Simulation summary

MnSb2O6 (P-31m)
functional: DFT-HSE06
net magnetic moment: 0.6 μB/atom
expt.: saturation moment per atom 0.5444 μB (powder, in a saturating field, 2.4 K, pulsed-field magnetisation up to 25 T)

CaZnCo$_{2}$F$_{8}$ (Cmmm)
functional: r2SCAN+U
theoretical band gap: 4.0 eV

Hg$_{13}$Cd$_{2}$ (R-3m)
functional: r2SCAN+rVV10
theoretical band gap: 0.0 eV

ordered PbSnTe₀.₅S₀.₅Se (Cm)
functional: SevenNet-l3i5 (machine-learned potential)
remark: doubtful: it includes the strain energy of another functional's geometry
formation energy: -0.4 eV/atom

CaIrSn (P4/nmm), under 3 GPa
functional: DFT-HSE06
theoretical band gap: 0.0 eV

Ca$_{4}$Pd$_{2}$Zn$_{3}$ (C2/m)
functional: DFT-r2SCAN
states at the Fermi level per eV per atom of its element (Ca 3d): 0.54
states at the Fermi level per eV per atom of its element (Pd 4d): 0.11
states at the Fermi level per eV per atom of its element (Zn 3d): 0.006

Y11Sn10 (I4/mmm)
functional: DFT-r2SCAN
states at the Fermi level: 0.59 per eV per atom

MoGeSi (P4/nmm), (100) surface, 8.5 Å film
functional: r2SCAN+SOC
density of states within about 0.2 eV of the Fermi level: 0.460 states/eV per atom

Zr$_{2}$PdPtSn$_{2}$ (Pm)
functional: DFT-r2SCAN
electron mass (at 18° from the normal to the bc plane): 0.57 m_e
electron mass (along b): 0.87 m_e
electron mass (at 18° from c): 0.92 m_e

Ti5Ge3 (P63/mcm), Ru substituting for Ge, 1 in 12
functional: DFT-r2SCAN
substitution energy: 1.5 eV

HfTiF$_{6}$ (R-3m)
functional: r2SCAN+U
energy above hull: 33 meV/atom
density: 4.03 g/cm³
formation energy with spin-orbit coupling: -3.787 eV/atom

LiCuSnO$_{4}$ (C2/m)
functional: r2SCAN shifted to the HSE06 gap
theoretical onset above band gap: 0.19 eV
onset of direct absorption at 10 per μm: 2.76 eV
direct absorption at 589 nm: 0.00 per μm
efficiency of an ideal solar cell 0.5 μm thick by direct absorption: 10.5 %

TaRh$_{2}$Ga (I4/mmm)
functional: DFT-HSE06
lowest optical phonon at the zone centre (negative if imaginary): 125.1 cm⁻¹

RbRaF$_{6}$ (Pm-3), uniaxial [001] strain of +2%
functional: DFT-PBEsol
density of states within about 0.2 eV of the Fermi level: 1.397 states/eV per atom
energy relative to the unstrained cell: 0.744 meV/atom
uniaxial stress, positive in tension: 0.582 GPa

Ga$_{3}$Al$_{3}$P$_{5}$As (P3m1)
functional: rSCAN
mean electron effective mass: 0.32 m_e

CuPN2 (I-42d)
functional: TM
volume: 10 Å³/atom

orthorhombic YAlO$_{3}$(100)/monoclinic ScTaO$_{4}$(110)
functional: r2SCAN+rVV10 with HSE06 band edges
valence offset (film less substrate): -0.0269 eV
conduction offset (film less substrate): 1.54 eV

BiMgMnO$_{6}$ (P-1)
functional: r2SCAN+U and HSE06
static dielectric constant: 33

SrMo$_{2}$O$_{5}$(SeO$_{3}$)$_{2}$ (P-1), (100)-oriented surface
functional: r2SCAN+rVV10
surface energy: 0.2 J/m2

NaTl$_{2}$InBr$_{4}$ (P2/m)
functional: r2SCAN+rVV10
electrons per atom (filled shells, Tl 6s): 1.9
band centre from the valence band top (filled shells, Tl 6s): -4.98 eV
electrons per atom (filled shells, Tl 6p): 0.8
electrons per atom (filled shells, In 5s): 1.9
band centre from the valence band top (filled shells, In 5s): -2.93 eV
electrons per atom (filled shells, In 5p): 0.9

PrBi2O4Br (P4/mmm)
functional: DFT-r2SCAN
rms displacement at 298 K (Pr, c): 0.093 Å
rms displacement at 298 K (Pr, perpendicular to c): 0.070 Å
rms displacement at 298 K (Bi, c): 0.082 Å
rms displacement at 298 K (Bi, perpendicular to c): 0.079 Å
rms displacement at 298 K (O, c): 0.099 Å
rms displacement at 298 K (O, perpendicular to c): 0.082 Å

CaSc$_{4}$Pd$_{5}$ (P4/mmm)
functional: DFT-r2SCAN
plasma frequency: 5.14 eV
rms Fermi velocity: 5.99 ×10⁵ m/s
resistivity times mean free path: 11.8 ×10⁻¹⁶ Ω m²
lowest plasma frequency: 3.75 eV
highest plasma frequency: 5.71 eV
resistivity times mean free path along best axis: 9.81 ×10⁻¹⁶ Ω m²

Mg4Se3S (R3m)
functional: r2SCAN+rVV10 and r2SCAN
remark: signs depend on the cell's orientation
piezoelectric stress coefficient (e15): 0.15 C/m²
piezoelectric stress coefficient (e22): -0.21 C/m²
piezoelectric stress coefficient (e31): 0.15 C/m²
piezoelectric stress coefficient (e33): -0.31 C/m²

orthorhombic perovskite KNbO$_{3}$
functional: DFT (LDA)
volume: 12 Å³/atom
expt.: volume 12.94 Å³/atom (diffraction)